Simulation summary

rev-vdW-DF2 gives C14 TiCr₂ a μ_spin(Ti) of 0.00 μB and a μ_spin(Cr) of 0.00 μB. SevenNet-l3i5 (machine-learned potential) gives bismuth antimonate [#88] a volume per atom of 14.0 Å3/atom. Experimentally, BiSbO4 (C2/c) has a volume of 12.86 Å³/atom (293 K, diffraction). r2SCAN gives KMgRhF6 [Imma] a magnitude of C_Q(Mg) of 8.94 MHz, a highest Mg NQR frequency of 2.68 MHz, a zz component of the Rh electric-field-gradient tensor in its principal axis system of 4.72 ×10²¹ V/m² and an asymmetry parameter of the electric field gradient at Rh of 0.35. r²SCAN+rVV10 gives a dilute Sn impurity in hafnium tritelluride [#11] (remark: it replaces Hf; with a chemical potential of -2.89 eV for the replaced atom) a solution energy relative to the elemental solute of 0.48 eV. r2SCAN gives ScZrSnC [P63mc] a tin 5p band centre (filled states only, Fermi level at zero) of -2.62 eV, an occupation n_2p per C atom of 3.4 and a carbon 2p band centre (filled states only, Fermi level at zero) of -2.75 eV. r2SCAN predicts that BaCa₂Au₂ [#139] has an unscreened Drude plasma frequency ħω_p of 3.42 eV, a lowest-energy plasmon of 3.15 eV, a width of the transparent region above the plasmon frequency of 0.00 eV, a plasmonic figure of merit −ε′/ε″ at 633 nm of 1.4, a solar absorptivity of the opaque material of 32 % and a luminous transmittance T_lum for a 10 nm thin film of 53 %. r2SCAN gives AgZnGa [#12] an occupation n_4d per Ag atom of 9.8, a silver 4d band centre (filled states only, Fermi level at zero) of -5.32 eV, an occupation n_3d per Zn atom of 10, a zinc 3d band centre (filled states only, Fermi level at zero) of -7.75 eV, an occupation n_4s per Ga atom of 1.5 and a gallium 4s band centre (filled states only, Fermi level at zero) of -6.08 eV. r2SCAN predicts that Rh₂In₂Sb [#11] has a volume per atom of 19.4 Å3/atom. Boltzmann equation in r²SCAN+rVV10 gives ZrSnO₃ [#148] a ratio of coherence conductivity κ_c to total lattice thermal conductivity κ_L at 300 K (BTE with the r2SCAN functional) of 1.86 %, a mean phonon Γ/ω at 300 K (r2SCAN BTE) of 2.10 % and a r2SCAN BTE lattice thermal conductivity at 300 K, averaged over x, y and z of 10.84 W/(m K). r²SCAN with HSE06 band edges gives Ni incorporated on the Cu sublattice (Ni_Cu) in AgCuGa₂Se₄ [#82] (in the growth environment that most promotes this defect) a formation energy E_f of the defect with charge +1 for a Fermi level at the top of the valence band of -0.17 eV, a formation energy E_f of the defect with charge 0 for a Fermi level at the top of the valence band of 0.44 eV and a formation energy E_f of the defect with charge -1 for a Fermi level at the top of the valence band of 2.09 eV. LDA gives BaW₃Se₃ [#176] (remark: doubtful) an average DOS within approximately ±0.4 eV of the Fermi level of 0.377 states/eV per atom. r²SCAN+rVV10 gives C₁₀H₇NS [#2] a calculated bandgap energy of 3.34 eV. r2SCAN gives Hf₃Fe₄Ge₂Si₂ [#71] a partial DOS of Hf 5d states at E_F per eV and Hf atom of 0.46, a partial DOS of Fe 3d states at E_F per eV and Fe atom of 0.82, a partial DOS of Ge 4s states at E_F per eV and Ge atom of 0.008, a partial DOS of Ge 4p states at E_F per eV and Ge atom of 0.11 and a partial DOS of Si 3p states at E_F per eV and Si atom of 0.12. r2SCAN gives GdPd₂Si₂ [#139] a volume per atom of 17.2 Å3/atom. r²SCAN+D4 predicts that h-boron nitride has a rigidity modulus of 99 GPa and an E of 242 GPa. Experimentally, it has a Young's modulus of 85.91 GPa (hexagonal, ceramic, 296 K, hot-pressed, anisotropic, parallel direction). Experimentally, BN (cubic, F-43m) has a shear modulus of 409 GPa (isotropic average). r2SCAN predicts that YPt9Sn2 [P4/mmm] has a C11 of 272 GPa, a C12 of 174 GPa, a C13 of 176 GPa, a C33 of 275 GPa, a C44 of 83.1 GPa and a C66 of 81.9 GPa. r²SCAN+rVV10 predicts that Y₆SnSi₂Te₃ [#12] has an interband ε_2 averaged over 800–2500 nm of 13. r²SCAN with HSE06 band edges gives interstitial O in Ge(SO3)2 [P21/c] (in the growth that favours it most) (remark: further charges may be stable) a formation energy for E_F in the middle of the band gap of 0.11 eV. RPBE predicts that the (110) face of Gd₆Zn₂₃ [#225] has an adsorption energy of OH calculated with the RPBE functional of -2.12 eV, a RPBE adsorption energy of Cl of -2.71 eV and a ΔE_Cl* − ΔE_OH* from RPBE of -0.596 eV. r2SCAN predicts that Zr₄GaSn [#124] has an occupation n_4d per Zr atom of 3.0, a zirconium 4d band centre (filled states only, Fermi level at zero) of -1.14 eV, an occupation n_4s per Ga atom of 1.1, a gallium 4s band centre (filled states only, Fermi level at zero) of -6.35 eV, an occupation n_4p per Ga atom of 2.5 and a gallium 4p band centre (filled states only, Fermi level at zero) of -1.98 eV. r²SCAN+rVV10 predicts that La₂PdAs [#63] has a plasma energy of 3.01 eV, a root mean square (RMS) electron velocity on the Fermi surface of 3.72 ×10⁵ m/s, a λ × ρ_0 of 22.6 ×10⁻¹⁶ Ω m², a plasma frequency along the direction where it is lowest of 1.21 eV, a plasma frequency along the direction where it is highest of 3.79 eV and a ρλ product along the best axis of 15.7 ×10⁻¹⁶ Ω m². r2SCAN predicts that Zr₂Ni₃Zn [#194] has a partial DOS of Zr 4d states at E_F per eV and Zr atom of 1.58, a partial DOS of Ni 3d states at E_F per eV and Ni atom of 0.75 and a partial DOS of Zn 3d states at E_F per eV and Zn atom of 0.022. HSE06 gives a pair made of Al incorporated on the Zr sublattice and F incorporated on the O sublattice (Al_Zr–F_O) in ordered Hf₀.₅Zr₀.₅O₂ [#7] (ordered arrangement of the alloy atoms) (remark: shallow levels aren't counted) a most positive stable net charge of 1 e and a most negative thermodynamically stable charge state of -2 e. PBEsol predicts that Ba₂Cu₂S₃O [#69] (remark: doubtful: the cell and its end members may not have kept one structure) has a BaCuO₂–BaCuS₂ mixing energy (P4/mmm endmembers as reference) of 87.68 meV/atom. r²SCAN+U gives CuZnCoF6 [C2/c] a rigidity modulus of 32.9 GPa, an E of 88.0 GPa, a Poisson ratio (ν) of 0.34, a ρ of 4.89 g cm⁻³, a bulk modulus (K) of 86.4 GPa and an A_U of 0.44. r²SCAN with HSE06 band edges predicts that H at an interstitial site (Hᵢ) in alpha-silver antimony sulfide [#15] (in the growth environment that most promotes this defect) has a formation energy E_f of the defect with charge +1 for a Fermi level at the top of the valence band of 0.15 eV and a formation energy E_f of the defect with charge -1 for a Fermi level at the top of the valence band of 2.95 eV. r2SCAN gives TiAlSb [#129] an average DOS within approximately ±0.2 eV of the Fermi level of 0.734 states/eV per atom, an intraband plasma frequency ω_p (isotropic average) of 4.367 eV, an intraband plasma frequency ω_p (E ∥ ab) of 4.925 eV, a c-axis unscreened plasma energy of 2.949 eV, a direction-averaged ρλ of 11.83 10⁻¹⁶ Ω m² and an ab-plane ρ × λ of 9.737 10⁻¹⁶ Ω m². r2SCAN gives TiTaGaC [#187] a Ti–C nearest-neighbor distance of 2.10 Å, a Ta–C nearest-neighbor distance of 2.18 Å, a Ti–Ga nearest-neighbor distance of 2.80 Å and a Ta–Ga nearest-neighbor distance of 2.81 Å. r²SCAN+U predicts that MgFeScO4 [Imma] has a b-axis hole effective mass of 1.4 m_e, a m_h* along a of 3.4 m_e and an effective mass of holes in the c direction of 20 m_e. r2SCAN gives Na₃Sr₃GaAs₄ [#186] a net magnetic moment μ of 0.00 μB/atom. r2SCAN predicts that SrSiO3 [P212121] has an electron Fröhlich coupling constant of 3.22, an electron-polaron binding energy E_b of 157 meV, a polaron effective mass m*_p (electron) of 0.89 m_e and a mean energy of the longitudinal polar phonons of 47 meV. r²SCAN+rVV10 gives a vertical CdI₂/SnS₂ heterostructure of monolayers an interfacial binding energy (E_b) of 10.5 meV/Å^2, an interface spacing of 3.60 Å and a dipole-induced potential step at the interface of -0.0515 eV.